compound & symmetry & case & functional & result & experiment \\
\hline
CsAlO2 (cesium aluminate) & Fd-3m & - & r2SCAN & volume 16.8 Å³ per atom & volume 16.60 Å³/atom (diffraction) \\
rocksalt lithium chloride & - & -1.5% biaxial strain in the (110) plane & GW (G₀W₀@PBE) & calculated Eg^dir 9.002 eV & unstrained LiCl (NaCl structure, Fm-3m): band gap 9.4 eV \\